Calculated properties

## CeNi3In2 (P6/mmm)
DFT (PBE) results
largest atomic moment: 1.04 μB
magnetisation: 0.04 T
size of the spin polarisation at Fermi level: 24 %
lead of parallel spins over the best other order: 0.0 meV per magnetic atom

## TiAgAl2 (P4/mmm)
r2SCAN meta-GGA results
lowest optical phonon at the zone centre (negative if imaginary): 96.74 cm⁻¹
resistivity from phonons at 300 K (in the basal plane): 26.04 μΩ cm
resistivity from phonons at 300 K (along c): 28.76 μΩ cm
electron-phonon coupling constant λ: 0.471
electrons' mean free path at 300 K: 5.617 nm

## zinc-blende SeZn (F-43m, No. 216)
DFT (PBEsol) results
volume: 22.4 Å³ per atom
experimental value: volume = 22.55 Å³/atom (diffraction)

## cubic Laves phase Pt2Y, on the lattice of LaPt2
r2SCAN meta-GGA results
density of states within about 0.2 eV of the Fermi level: 0.555 states/eV per atom